Calculated properties

Task: estimate the DFT (PBEsol) result for HfZr2C3 (space group P-3m1).
Answer: electrical resistivity at 300 K 15.8 micro-ohm cm

Task: estimate the DFT (PBEsol) result for AgAuSn2 (space group P-3m1).
Answer: electrical resistivity at 300 K 11.1 micro-ohm cm

Q: What does DFT (r2SCAN) give for RuCuAl2 (space group P4/mmm)?
A: The electrical resistivity at 300 K is 8.7 micro-ohm cm.

Task: estimate the DFT (r2SCAN) result for SrPd2Ag3 (space group Amm2).
Answer: electrical resistivity at 300 K 7.0 micro-ohm cm

As measured, unstrained PdTe (NiAs-type hexagonal, P63/mmc) has a resistivity of 61.7 μΩ cm (single crystal, 300 K, four-probe resistivity).
Task: estimate the DFT (PBEsol) result for hexagonal palladium monotelluride (+1.5% biaxial strain in the (0001) plane, other dimensions held).
Answer: electrical resistivity at 300 K 23.1 micro-ohm cm

In experiments on unstrained LaS (Fm-3m), the resistivity is 25 μΩ cm (295 K).
Q: What does DFT (PBEsol) give for rock-salt lanthanum monosulfide (+2% biaxial strain in the (001) plane)?
A: The electrical resistivity at 300 K is 16.0 micro-ohm cm.

Task: estimate the DFT (PBEsol) result for C11b Ti2Pd (+1.5% biaxial strain in the (001) plane, other dimensions held).
Answer: electrical resistivity at 300 K 16.5 micro-ohm cm

Measurements on TaB2 (P6/mmm) find a resistivity of 14 μΩ cm (295 K, handbook value).
Task: estimate the DFT (r2SCAN) result for AlB2-type tantalum diboride (space group P6/mmm).
Answer: electrical resistivity at 300 K 11.6 micro-ohm cm

Task: estimate the DFT (PBEsol) result for TaMo (space group P4/nmm).
Answer: electrical resistivity at 300 K 6.6 micro-ohm cm

Q: What does DFT (PBEsol) give for WNb2CN2 (space group P-6m2)?
A: The electrical resistivity at 300 K is 36.0 micro-ohm cm.

Task: estimate the DFT (PBEsol) result for L12 scandium trialuminide (space group Pm-3m).
Answer: electrical resistivity at 300 K 6.4 micro-ohm cm

Q: What does DFT (r2SCAN) give for Li2PtP (space group P3m1)?
A: The electrical resistivity at 300 K is 20.0 micro-ohm cm.